When In1 S1 (space group R3m) is calculated with r2SCAN+rVV10 and r2SCAN, the position of the strongest Raman peak is 144 cm-1, the percentage contribution of the strongest mode to the total integrated Raman intensity is 64, the scattering efficiency of the strongest Raman line is 4700 ×10⁻⁹ per cm per sr, the sum of the scattering efficiencies of all Raman lines is 7300 ×10⁻⁹ per cm per sr and the average ion-clamped dielectric constant is 6.25.
We ran r2SCAN with HSE06 band edges on a S-on-Zn antisite in P2 S6 Zn1 (space group C2/c) (remark: further charges may be stable) and found that its number of unpaired electrons in the +1 charge state is 1, its number of unpaired electrons in the 0 charge state is 0.00, its number of unpaired electrons in the -1 charge state is 1 and its number of unpaired electrons in the -2 charge state is 0.00.
When GaAlN2 (space group Pmc21) is calculated with r²SCAN, the bulk modulus is 204 GPa.
We ran r²SCAN on Al1 H6 Li1 Mg1 (space group P321) and found that its ratio of bulk modulus to shear modulus is 1.36, its vl is 8.37 km/s, its shear wave velocity is 5.10 km/s, its vm is 5.63 km/s, its Debye temperature TD is 812 K and its minimum lattice thermal conductivity is 2.4 W/(m K).
We ran r2SCAN+rVV10 on P-3m1 La2O3(0001) on R-3m RbNdSe2(0001) and found that its ideal work of separation is 0.18 J/m², its minimum atom–atom distance between film and substrate is 2.99 Å and its interface dipole barrier is 0.20 eV.
We ran r²SCAN on Ni6 Sn1 Zn5 (space group Cmmm) and found that its ρλ along the worst axis is 13.6 ×10⁻¹⁶ Ω m².
When Pd1 Se4 Sn1 (space group C2/m) is calculated with r2SCAN+SOC (remark: The undoped crystal's own electrons and holes change the coefficient by 10 μV/K or more up to 10¹⁹ per cm³ at 300 K, up to 10¹⁹ at 600 K and up to 10²⁰ at 900 K, and the second set's often at heavier doping and lower temperature too. Those values, of which some even have their sign reversed, hang on the gap, and on giving electrons and holes the same relaxation time. r2SCAN usually makes a gap too narrow. HSE06 gives these bands a gap of 0.32 eV), the 300 K conductivity-to-relaxation-time ratio (undoped) is 0.35 ×10¹⁸ per Ω m s, the 600 K conductivity-to-relaxation-time ratio (undoped) is 2.3 ×10¹⁸ per Ω m s and the 900 K conductivity-to-relaxation-time ratio (undoped) is 5.5 ×10¹⁸ per Ω m s.
When Mg7 S3 Te4 (space group Imm2) is calculated with HISS, the theoretical VBM–CBM gap is 2.94 eV.
We ran r2SCAN with HSE06 band edges on Ge at the B position in high-temperature Y(BH₄)₃ (in equilibrium with the phases into which the crystal would decompose) and found that its ΔEf(q = +1) with the Fermi energy at the VBM is -1.10 eV, its ΔEf(q = 0) with the Fermi energy at the VBM is 3.60 eV and its ΔEf(q = -1) with the Fermi energy at the VBM is 8.30 eV.
We ran HSE06 on Al on Si's site next to Al on Si's site in HfSiO4 (space group I41/amd) (remark: the host may rearrange around Al_Si–Al_Si(+2); shallow levels aren't counted) and found that its highest stable charge state is 2 e.
When MAX-phase Cr₂GaN is calculated with r²SCAN, the ρλ along the worst axis is 29.4 ×10⁻¹⁶ Ω m².
When Al1 Br2 Cl4 Rh1 (space group P1̄) is calculated with r2SCAN+rVV10, the net magnetization is 0.00 μ_B/atom.
We ran r²SCAN on Mg1 Rh5 Sc6 (space group Immm) and found that its shear modulus μ is 50.5 GPa, its Young modulus is 134 GPa, its Poisson's ratio is 0.32, its crystallographic density Dx is 6.49 g cm⁻³, its bulk modulus (K) is 126 GPa and its universal elastic anisotropy (AU) is 0.01.
When Ce1 F8 Na1 Rb2 (space group I4̄m2) is calculated with r²SCAN, the ΔE_hull is 98 meV/atom, the cohesive energy is 4.26 eV per atom and the crystallographic density Dx is 3.79 g cm⁻³.
We ran GAM on delafossite AgInO₂ (-2% biaxial strain in the (11-20) plane) and found that its volume is 15.5 Å^3/atom. Experimentally, unstrained AgInO2 (R-3m) has a volume of 14.63 Å³/atom (diffraction).
We ran r2SCAN+U on La3Np2O10 (space group P-1) and found that its formation energy from the elements is -3.54 eV per atom.
When Hg3 Zr1(100) surface (space group Pm3̄m) (terminated by half a plane of Hg over ZrHg) is calculated with r²SCAN, the direction-averaged surface stress (tensile positive) is 1.7 N/m.
When Co3 O7 P1 (space group R3m) is calculated with r2SCAN+U, the bulk modulus is 159 GPa.
When Y7Pd2Pt2 (space group Imm2) is calculated with r²SCAN, the DOS at the Fermi level (SOC included) is 0.94 per eV per atom.
When V vacancy in BiZn2VO6 (space group P-1) (in the growth that favours it most) is calculated with r2SCAN with HSE06 band edges, the ΔEf(q = -5) with the Fermi energy at the VBM is 17.11 eV.
When Mo1 Sc1 (space group P4/nmm) is calculated with r²SCAN, the mean Bader charge on scandium atoms is 1.16 e and the mean Bader charge on molybdenum atoms is -1.16 e.
We ran r²SCAN on NiInZrSe3 (space group P21/m) and found that its formation energy from the elements is -0.93 eV per atom.
When UNCl (space group P4/nmm) is calculated with r²SCAN, the bulk modulus is 85 GPa.
We ran r2SCAN with HSE06 band edges on 3C-SiC(110) covered by ScCu₂Ga (remark: this method failed its lab check) and found that its electron Schottky barrier is 0.78 eV and its hole Schottky barrier is 1.44 eV.